Sr2CuO2Cl (R-3m) by r2SCAN meta-GGA -> average volume per atom 21.3 Å³ per atom [measured: Sr2CuO2Cl (P3121): volume = 21.34 Å³/atom (diffraction)]
Te$_2$Se (P6$_3$mc) by r2SCAN+D3(BJ) -> average volume per atom 30.4 Å³ per atom